formula & symmetry & system & theory & remark & result & experimental value \\
\hline
NbNiCo4 & F-43m & on the lattice of NbIrCo4 & r2SCAN & - & lowest ω$_{opt}$(Γ) (< 0 if imaginary) 96.92 cm⁻¹ & - \\
K2CdGeTe4 & I-4 & - & LDA & - & lowest ω$_{opt}$(Γ) (< 0 if imaginary) 15.94 cm⁻¹ & - \\
Al$_5$P$_2$As$_2$Sb & #44 & P = 6 GPa & r2SCAN & - & lowest ω$_{opt}$(Γ) (< 0 if imaginary) 58.72 cm⁻¹; average lattice thermal conductivity at room temperature 31.13 W/m·K; average lattice thermal conductivity of the isotopically pure crystal at room temperature 31.38 W/m·K & - \\
CaZr2Ir2 & I4/mmm & -3% biaxial strain in the (001) plane & PBEsol & - & lowest ω$_{opt}$(Γ) (< 0 if imaginary) 98.41 cm⁻¹ & - \\
CsRbLa$_2$O$_4$ & #187 & - & SevenNet-0 (machine-learned potential) & - & lowest ω$_{opt}$(Γ) (< 0 if imaginary) 31.51 cm⁻¹ & - \\
CaMgPd$_2$O$_6$ & #38 & - & SevenNet-l3i5+D3(BJ) (machine-learned potential) & - & lowest ω$_{opt}$(Γ) (< 0 if imaginary) 99.79 cm⁻¹ & - \\
ZrRu3B & Pm-3m & - & PBEsol & - & lowest ω$_{opt}$(Γ) (< 0 if imaginary) 148.3 cm⁻¹ & - \\
ScCo3B2 & P6/mmm & +2% uniaxial strain along [11-20] & r2SCAN & - & lowest ω$_{opt}$(Γ) (< 0 if imaginary) 157.3 cm⁻¹ & - \\
Pb4MgS5 & R-3m & on the lattice of Pb4CdS5 & HSE06 & - & lowest ω$_{opt}$(Γ) (< 0 if imaginary) 29.43 cm⁻¹ & - \\
TiV$_2$Co$_6$Sn$_3$ & #71 & P = 8 GPa & r2SCAN & - & lowest ω$_{opt}$(Γ) (< 0 if imaginary) 67.03 cm⁻¹ & - \\
Au$_3$AgZn$_2$ & #123 & - & PBEsol & - & lowest ω$_{opt}$(Γ) (< 0 if imaginary) 53.95 cm⁻¹ & - \\
NbMoSeTe$_3$ & #156 & -1.5% (0001) biaxial strain & rVV10 & - & lowest ω$_{opt}$(Γ) (< 0 if imaginary) 21.00 cm⁻¹ & - \\
SrCaZn2Sn2 & P3m1 & - & r2SCAN & doubtful: it relaxed to a cell whose proportions differ from the given one's by over 8% & lowest ω$_{opt}$(Γ) (< 0 if imaginary) 35.84 cm⁻¹ & - \\
K2TeI4 & I4/mmm & - & BEEF-vdW & - & lowest ω$_{opt}$(Γ) (< 0 if imaginary) 21.89 cm⁻¹ & - \\
ottemannite (Sn$_2$S$_3$) & - & - & PBEsol & - & lowest ω$_{opt}$(Γ) (< 0 if imaginary) 32.07 cm⁻¹ & - \\
HgSb$_2$Te$_2$Cl$_2$ & #12 & - & PBEsol & - & lowest ω$_{opt}$(Γ) (< 0 if imaginary) 20.78 cm⁻¹ & - \\
HfRhPdAg & #47 & - & PBEsol & - & lowest ω$_{opt}$(Γ) (< 0 if imaginary) 108.5 cm⁻¹ & - \\
PtAu$_4$ & #87 & +1.5% (100) biaxial strain & PET-OMAD-S (machine-learned potential) & - & lowest ω$_{opt}$(Γ) (< 0 if imaginary) 81.86 cm⁻¹ & - \\
VGe$_2$ & #139 & +3.6% [001]/[110] shear strain & PBEsol & - & lowest ω$_{opt}$(Γ) (< 0 if imaginary) 172.3 cm⁻¹ & - \\
Rb$_2$NaTa$_3$O$_9$ & #164 & keeping the K$_2$NaTa$_3$O$_9$ lattice & PBEsol & - & lowest ω$_{opt}$(Γ) (< 0 if imaginary) 39.04 cm⁻¹; average ε$_∞$ 5.518; long-wavelength refractive index n$_∞$ averaged over polarisation directions 2.349; extraordinary minus ordinary refractive index -0.001 & - \\
CuPt-type InAlP$_2$ & - & -3% biaxial strain in (0001), no Poisson relaxation & GFN1-xTB (tight binding) & - & lowest ω$_{opt}$(Γ) (< 0 if imaginary) 36.83 cm⁻¹ & - \\
Ba$_2$HfS$_2$Se$_2$ & #139 & - & PET-OMat-S (machine-learned potential) & - & lowest ω$_{opt}$(Γ) (< 0 if imaginary) 54.34 cm⁻¹ & - \\
Ge$_5$Si$_3$ & #8 & -1% (010) biaxial strain & GFN1-xTB (tight binding) & - & lowest ω$_{opt}$(Γ) (< 0 if imaginary) 56.94 cm⁻¹ & - \\
CdHg$_2$SeTe$_2$ & #156 & - & r2SCAN & - & lowest ω$_{opt}$(Γ) (< 0 if imaginary) 19.56 cm⁻¹ & - \\
Mg$_3$Sb$_2$ & #164 & uniaxial [0001] strain of +1% & r2SCAN & - & lowest ω$_{opt}$(Γ) (< 0 if imaginary) 76.77 cm⁻¹; average lattice thermal conductivity at room temperature 1.321 W/m·K; lattice contribution to the thermal conductivity normal to the c axis at room temperature 1.244 W/m·K; average lattice thermal conductivity of the isotopically pure crystal at room temperature 1.332 W/m·K & unstrained Mg3Sb2 (P-3m1): thermal conductivity 2.08 W/(m K) (295 K), thermal conductivity 1.55 W/(m K) (single crystal, in the basal plane, steady state below 300 K) \\
LaYHgZn & F-43m & - & r2SCAN & - & lowest ω$_{opt}$(Γ) (< 0 if imaginary) 66.26 cm⁻¹ & - \\
KIrS$_2$ & #160 & uniaxial [0001] strain of -1.5% & PBEsol & - & lowest ω$_{opt}$(Γ) (< 0 if imaginary) 109.9 cm⁻¹ & - \\
ScZrSi$_2$P$_2$ & #99 & - & PET-MAD-S 1.6 (machine-learned potential) & - & lowest ω$_{opt}$(Γ) (< 0 if imaginary) 108.2 cm⁻¹ & - \\
K$_3$Na$_6$As$_2$P & #71 & - & PET-OMat-S (machine-learned potential) & - & lowest ω$_{opt}$(Γ) (< 0 if imaginary) 41.32 cm⁻¹ & - \\
YNbO$_4$ & #141 & - & MACE-MPA-0 (machine-learned potential) & - & lowest ω$_{opt}$(Γ) (< 0 if imaginary) 88.10 cm⁻¹ & - \\
In$_2$S$_2$Se & #109 & - & PBEsol & - & lowest ω$_{opt}$(Γ) (< 0 if imaginary) 34.93 cm⁻¹; average ε$_∞$ 5.214; average lattice thermal conductivity at room temperature 1.086 W/m·K; lattice contribution to the thermal conductivity normal to the c axis at room temperature 1.151 W/m·K; κ$_L$,c(300 K) 0.957 W/m·K; average lattice thermal conductivity of the isotopically pure crystal at room temperature 1.089 W/m·K & - \\
Nb3Cu2 & I4/mmm & - & HSE06 & - & lowest ω$_{opt}$(Γ) (< 0 if imaginary) 99.68 cm⁻¹ & - \\